Computed values

r²SCAN+rVV10 run on Ti2CN4 (Pnma) finished: density ρ = 4.11 g cm⁻³, decomposition energy (negative if stable) = 92 meV/atom, cohesive energy (E_coh) = 6.35 eV atom⁻¹
r2SCAN run on La2EuRhPt2Pb3 (Amm2) finished: magnetization M = 0.0 μB/atom
PBEsol run on Pd2Co3Pt2Ni (I-4m2), on the lattice of Fe2Co3Pt2Ni finished: magnetization M = 0.9 μB/atom
HSE06 run on Ca3V2O8 (tricalcium divanadate) (C2/m), 2p3/2 core orbital of vanadium finished: E_B measured from E_VBM = 513.85 eV
r²SCAN+rVV10 run on AlInP2 (001) [zincblende (100)] on a SrBi2Ta2O9 (100) substrate finished: shortest interatomic distance across the interface = 2.15 angstrom, interfacial dipole shift = -1.34 eV
r2SCAN run on Ag2AuGa2 (C2/c) finished: heat of formation = 0.0 eV atom⁻¹
r2SCAN run on BaCuVS3 (Cmcm) finished: normalized volume derivative of the magnetic moment, (V/M)(dM/dV) = 0.48, bulk modulus (K) = 69.1 GPa
RPBE against the same mixture relaxed again run on Ti3S (Cmcm), compare: mixture finished: RPBE reaction energy for formation from the competing phases = -7 meV/atom
r²SCAN+rVV10 shifted to the HSE06 gap run on K3Ac2NpSe6 (C2/m) finished: computed offset of the absorption onset above the band gap = 0.28 eV, direct optical absorption onset E_onset at 10 μm⁻¹ = 4.27 eV, α at 589 nm (direct transitions only) = 0.00 per μm, maximum theoretical PV efficiency for a 0.5-micrometer-thick absorber (direct absorption only) = 8.6 %
PBEsol run on cubic Laves phase ZrMn2 finished: heat of formation = -0.2 eV atom⁻¹ [experiment: ZrMn2 (P63/mmc): formation enthalpy -66.6 kJ/mol (high-temperature drop calorimetry)]
HSE06 run on BaSnRuO5 (R3m) (remark: the magnetic order is undecided) finished: maximum on-site magnetic moment = 1.64 μ_B, magnetisation μ_0M = 0.00 T
r²SCAN+rVV10 run on AlH5C6OCl2 (P-1) finished: elastic shear modulus = 5.1 GPa, modulus of elasticity = 13.4 GPa, Poisson's ratio = 0.31, density ρ = 1.68 g cm⁻³, bulk modulus (K) = 11.4 GPa, universal anisotropic index = 3.9
r²SCAN with HSE06 band edges run on Ba2Ga6O11 (Pnnm), substitutional K impurity at the Ba site, 4g site at (0.03, 0.15, 0) (remark: further charges may be stable) finished: E_ZPL (electron capture, initial charge 0) = 3.32 eV, relaxation energy for electron capture in charge state 0 = 1.16 eV, avg. phonon energy (e⁻ capture at q = 0) = 58 meV, lower bound on the electron–phonon coupling strength (Huang–Rhys S) for electron capture at defect charge 0 = 19.9, classical electron capture barrier for charge state 0 = 1.00 eV, luminescence band maximum for radiative capture of an electron by the defect with charge 0 = 2.16 eV
r2SCAN run on Zr2TiNbO (P4/mmm) finished: width of the hyperbolic frequency range = 0.00 eV, mean ε2 over 800–2500 nm (interband only, no Drude term) = 41
r2SCAN run on CaThV2O8 (I-4m2) finished: distance to the convex hull = 0.0 meV/atom, cohesive energy (E_coh) = 6.58 eV atom⁻¹, density ρ = 4.90 g cm⁻³, SOC-corrected formation energy = -3.235 eV atom⁻¹
r²SCAN+rVV10 run on Hg3BeTe4 (P-43m) finished: K/G = 2.73, longitudinal wave velocity = 3.06 km/s, transverse acoustic velocity = 1.52 km/s, Debye sound velocity v_D = 1.71 km/s, Debye temperature T_D = 161 K, minimum lattice contribution to the thermal conductivity = 0.34 W/(m K)
r2SCAN run on La8RuRhPt2 (P2/m) finished: Rh 4d orbital occupancy per atom = 8.3, occupied Rh 4d band center relative to the Fermi level = -2.84 eV, Pt 5d orbital occupancy per atom = 8.8, occupied Pt 5d band center relative to the Fermi level = -3.89 eV
r²SCAN+rVV10 with HSE06 band edges run on InSb (110) on top of CaZnF4 (101) finished: barrier height for holes going from InSb to CaZnF4 = 5.39 eV, barrier height for electrons going from CaZnF4 to InSb = -2.34 eV
r2SCAN run on Y3Mg3PtCu2 (P-62m) finished: elastic modulus c11 = 90.7 GPa, elastic modulus c12 = 58.5 GPa, elastic modulus c13 = 61.0 GPa, elastic modulus c33 = 82.1 GPa, elastic modulus c44 = 28.3 GPa
HSE06+SOC run on Zn3GeF8 (Cm), p-type carriers finished: thermopower at 600 K for a doping level of 1e+18 cm⁻³ = 745 μV/K, thermopower at 600 K for a doping level of 1e+19 cm⁻³ = 547 μV/K, thermopower at 600 K for a doping level of 1e+20 cm⁻³ = 348 μV/K, thermopower at 600 K for a doping level of 1e+21 cm⁻³ = 148 μV/K
r²SCAN+rVV10 run on Cu2SiSe3 (010) on an AgGaS2 (110) substrate finished: ideal work of separation (W_sep) = 1.18 J/m², shortest interatomic distance across the interface = 2.18 angstrom, interfacial dipole shift = 0.378 eV
DD-RSH-CAM with spin-orbit coupling run on PtSi3P2 (P1) finished: computed bandgap difference (lowest direct − fundamental, DD-RSH-CAM) = 0.67 eV
r2SCAN run on Li4US4 (C2/m) finished: highest spin moment in any atom-centred sphere = 1.89 μ_B
r²SCAN+rVV10 run on KNa2Np3Se6 (C2/m) finished: minimum Np–Se interatomic distance = 2.92 angstrom, minimum Na–Se interatomic distance = 3.09 angstrom, minimum K–Se interatomic distance = 3.16 angstrom
SevenNet-l3i5 (machine-learned potential) run on Ru3Zn2Si (P2/m) finished: volume per atom = 14 Å^3/atom
r2SCAN run on SrEuTl2 (P4/mmm) finished: 400–700 nm absorption cross section per volume of a sphere in water in the small-particle limit = 25 μm²/μm³, 700–1350 nm absorption cross section per volume of a sphere in water in the small-particle limit = 6.1 μm²/μm³
r2SCAN run on Ca4GeS5 (I4) finished: K_0 = 57 GPa
r²SCAN+rVV10 run on Os2As2TeSe (P21) finished: volume per atom = 19 Å^3/atom
r2SCAN run on NbVGeC (P-3m1) finished: real part of the dielectric function at 633 nm = -0.54, ε″(633 nm) = 18
G0W0@r²SCAN run on LiCaN (Pnma) finished: computed E_g^dir (G0W0+SOC) = 2.62 eV, computed energy difference between the lowest direct and fundamental quasiparticle gaps (G₀W₀ including spin–orbit coupling) = 0.00 eV
r²SCAN+rVV10 run on TaNi2TeSe2 (P21/m) finished: 400–700 nm absorption cross section per volume of a sphere in water in the small-particle limit = 12 μm²/μm³, 700–1350 nm absorption cross section per volume of a sphere in water in the small-particle limit = 5.1 μm²/μm³
PBEsol run on Sc2FeRuIn2 (Amm2), under uniaxial strain of +1.2% in the [100] direction finished: lowest optical phonon frequency at Γ (imaginary shown as negative) = 108.7 cm-1